According to HSE06, PaHTeBr (space group R3m, #160) has a calculated bandgap of 1.83 eV.

According to HSE06, AlF₃ (aluminium trifluoride) (space group P4/nmm, #129) has a calculated bandgap of 10.03 eV. In experiments on AlF3 (R-3c), the band gap is 11.0 eV (approximate value).

According to vdW-DF2, the (0001) surface of Mg₂Ga (space group P6₃/mmc, #194) (7.2 Å film) has a calculated bandgap of 0.00 eV.

At the HSE06 level, stibioclaudetite (SbAsO₃) shows a calculated bandgap of 4.50 eV.

At the r²SCAN+rVV10 level, C₁₂H₂₄S₄ (space group P2₁, #4) shows a calculated bandgap of 4.41 eV.

At the HSE06 level, Ag₄Au₂TaNbSe₃S₅ (space group Pm, #6) shows a calculated bandgap of 2.14 eV.

At the r²SCAN+SOC level, Al₄P₃Sb (space group I-42m, #121) shows a calculated bandgap of 1.33 eV.

At the WC level, Ta₄CuAu₂ (space group Cmmm, #65) (on the lattice of Ta4CuNi2) shows a calculated bandgap of 0.00 eV.

According to HSE06, Ir₂ZnSn₂ (space group P-3m1, #164) has a calculated bandgap of 0.00 eV.

According to HSE06, Dy2ReO5 (space group I4/m) (remark: 4f levels left out) has a calculated bandgap of 1.99 eV.

According to GW (G₀W₀@r²SCAN), C₄H₄TlI₃N₂ (space group P-1, #2) (+1.5% uniaxial strain along [010]) has a calculated bandgap of 3.99 eV.

At the PBEsol level, CuAuSn (space group R-3m, #166) (on the lattice of CuInSn) shows a calculated bandgap of 0.00 eV.

According to HSE06, LaPdP (space group F-43m, #216) has a calculated bandgap of 1.10 eV.

At the PBEsol level, PdNi₂AgIn₆ (space group Pm, #6) shows a calculated bandgap of 0.00 eV.

At the r2SCAN level, YMg₆Hf (space group Cmmm, #65) shows a calculated bandgap of 0.00 eV.

According to HSE06, SrYNiSe₃ (space group C2/m, #12) has a calculated bandgap of 1.30 eV.

According to HSE06, Ba₂TiRuO₆ (space group P4/mmm, #123) (P4/mmm order with 67% unlike pairs) has a calculated bandgap of 0.00 eV.

At the PBEsol level, CaCdPH (space group P6₃mc, #186) (on the lattice of CaMgPH) shows a calculated bandgap of 0.99 eV.

At the HSE06 level, CuCoO₂ delafossite shows a calculated bandgap of 2.45 eV.

According to r²SCAN+D3(BJ), C₆H₁₆O₄P₂ (space group P-1, #2) (at 8 GPa) (remark: doubtful: the cell isn't fully relaxed) has a calculated bandgap of 3.44 eV.

At the HSE06 level, Cd₂TeS (space group P-4m2, #115) shows a calculated bandgap of 1.38 eV.

According to HSE06, γ-YPS has a calculated bandgap of 6.73 eV.

According to HSE06, Ge₆Sn₃SiC₆ (space group Pm, #6) has a calculated bandgap of 0.50 eV.

According to r2SCAN, MgSiAs₂ (magnesium silicon arsenide) (space group P-42c, #112) has a calculated bandgap of 0.72 eV. Experiment gives MgSiAs2 (I-42d) a band gap of 1.83 eV.

At the LDA level, Ta3NbPt (space group Cm) shows a calculated bandgap of 0.00 eV.

According to HSE06, SrCu₂O₃ (space group Pmmn, #59) (-1% uniaxial strain along [001]) has a calculated bandgap of 0.00 eV.

At the HSE06 level, Na₄Y₃VO₈ (space group C2/m, #12) shows a calculated bandgap of 3.19 eV.

At the WC level, CdZn3Se3Te (space group P3m1) (on the lattice of MgZn3Se3Te) shows a calculated bandgap of 0.42 eV.

At the r²SCAN+rVV10 level, Y3Sb2As (space group P-3m1) shows a calculated bandgap of 0.00 eV.

At the HSE06 level, CsRbInGaO₄ (space group I-4, #82) shows a calculated bandgap of 3.92 eV.

At the HSE06 level, Mg₂Hg₄Te₅Se (space group Cm, #8) shows a calculated bandgap of 0.91 eV.

At the HSE06 level, SrLaAsTe (space group R3m, #160) shows a calculated bandgap of 1.32 eV.